First-principles data

* orthorhombic Rb$_{2}$PdN$_{2}$O$_{4}$Cl$_{2}$ (space group Cmce, no. 64): RS-DDH calculated widest gap in the density of states around E$_{F}$ 4.359 eV, calculated occupied-unoccupied gap 4.359 eV
* monoclinic ordered Ga$_{0.75}$Al$_{0.25}$P$_{0.375}$As$_{0.625}$ (space group Pm, no. 6), neutral P on the As site (site 2 of 5), 32-atom host supercell: GW (G0W0 from PBEsol) calculated widest gap in the density of states around E$_{F}$ 1.695 eV, calculated occupied-unoccupied gap 1.695 eV
* zinc-blende CdTe (space group F-43m, no. 216), Si incorporated on the Te sublattice, x_Si = 12.5%: HSE03 (remark: doubtful: the moment doesn't fit the electron count, so bands are partly filled on this k-mesh) calculated widest gap in the density of states around E$_{F}$ 0.786 eV, calculated occupied-unoccupied gap 0.000 eV, net μ$_{spin}$ per cell 1.215 μB, largest on-site spin moment 0.247 μB; vs experimental value: undoped CdTe (sphalerite, F-43m): band gap = 1.5 eV (at Γ)
* CsP2H3O6 (space group P-1), Si substituting for P (site 2 of 2), 1 in 4: HISS calculated widest gap in the density of states around E$_{F}$ 4.171 eV, calculated occupied-unoccupied gap 3.053 eV, net μ$_{spin}$ per cell 1 μB, largest on-site spin moment 0.104 μB
* BaAlBO3F2 (space group P-62c), As substituting for O, 1 in 18: HSE06 calculated widest gap in the density of states around E$_{F}$ 2.794 eV, calculated occupied-unoccupied gap 2.287 eV, net μ$_{spin}$ per cell 1 μB, largest on-site spin moment 0.257 μB; vs experimental value: undoped BaAlBO3F2 (P-62c): optical gap = 7.52 eV (UV absorption edge)
* Ge7S2Se2Te3 (space group Cm), neutral Se vacancy (site 1 of 2), 56-atom cell: DD-PBE0 calculated widest gap in the density of states around E$_{F}$ 0.511 eV, calculated occupied-unoccupied gap 0.511 eV
* triclinic ordered Ga$_{0.75}$Al$_{0.25}$P$_{0.875}$Sb$_{0.125}$ (space group P1, no. 1): HSE06 calculated widest gap in the density of states around E$_{F}$ 1.489 eV, calculated occupied-unoccupied gap 1.489 eV
* orthorhombic ordered Si$_{0.5}$Ge$_{0.1}$Sn$_{0.4}$ (space group Imm2, no. 44), neutral Sn on the Si site (site 5 of 5), 30-atom host supercell: HISS calculated widest gap in the density of states around E$_{F}$ 0.835 eV, calculated occupied-unoccupied gap 0.835 eV